PET-OMAD-S (machine-learned potential) run on rock salt CdTe finished: volume = 27 Å³/atom [expt.: CdTe (F-43m): volume 34.01 Å³/atom (diffraction)]
PET-OMat-S (machine-learned potential) run on GaAlP2 (P3m1) finished: volume = 21 Å³/atom
LDA run on D022 NbAl3 finished: volume = 15 Å³/atom
PBE run on Cd2SSe (P-4m2, no. 115) finished: volume = 28 Å³/atom
GFN1-xTB (tight binding) run on Cu finished: volume = 14 Å³/atom [expt.: volume 11.81 Å³/atom (diffraction)]
HSE06 run on Dion–Jacobson RbBiNb2O7 finished: volume = 15 Å³/atom
PBE run on MgZn3Te4 (I-42m, no. 121) finished: volume = 31 Å³/atom
r²SCAN run on ε-ZrH2 (I4/mmm, no. 139), at 16 gigapascals finished: volume = 8 Å³/atom [expt.: ZrH2 (I4/mmm) at ambient pressure: volume 9.25 Å³/atom (diffraction)]
r²SCAN run on ScAlSe3 (C2/m, no. 12) finished: volume = 24 Å³/atom
MACE-MPA-0 (machine-learned potential) run on ScYO3 (R-3c, no. 167), at 5 gigapascals finished: volume = 14 Å³/atom
PET-MAD-S 1.6 (machine-learned potential) run on SrMgSi (P-6m2, no. 187) finished: volume = 28 Å³/atom
PET-OMat-S (machine-learned potential) run on zinc blende ZnS (F-43m, no. 216), (001) in-plane biaxial strain of +1.5% finished: volume = 20 Å³/atom [expt.: unstrained ZnS (F-43m): volume 19.78 Å³/atom (diffraction)]
r²SCAN run on K (Im-3m), -0.8% biaxial strain in the (110) plane finished: volume = 76 Å³/atom [expt.: unstrained K (Im-3m): volume 75.62 Å³/atom (diffraction)]
PBEsol run on AgCuAl3 (P3m1, no. 156) finished: volume = 16 Å³/atom
r²SCAN run on V2RhIr (Pmmm) finished: volume = 14 Å³/atom
PET-OMat-S (machine-learned potential) run on cubic SrF2 (Fm-3m, no. 225), (001) in-plane biaxial strain of -1.6% finished: volume = 16 Å³/atom [expt.: unstrained SrF2 (Fm-3m): volume 16.26 Å³/atom (diffraction)]
revTPSS run on MoP (P-6m2) finished: volume = 14 Å³/atom [expt.: volume 14.35 Å³/atom (diffraction)]
PBE run on ZnSe, (001) in-plane biaxial strain of +0.75% finished: volume = 24 Å³/atom [expt.: unstrained ZnSe (F-43m): volume 22.55 Å³/atom (diffraction)]
r²SCAN run on Pd6PtCd2Tl (Cmmm, no. 65), spin-restricted finished: volume = 16 Å³/atom
revTPSS run on Mg2SiO4 (Fd-3m, no. 227) finished: volume = 9 Å³/atom [expt.: volume 9.36 Å³/atom (diffraction)]
PBE run on Ca3TlN (Pm-3m, no. 221) finished: volume = 24 Å³/atom
SCC-DFTB (tight binding) run on 4H-Ag, initial symmetry P63/mmc finished: volume = 19 Å³/atom [expt.: volume 18.04 Å³/atom (diffraction)]
HSE06 run on Lu11Ag9F42 (P-6) finished: volume = 13 Å³/atom
r²SCAN run on L12 Pt3Zn (Pm-3m) finished: volume = 15 Å³/atom [expt.: volume 14.75 Å³/atom (diffraction)]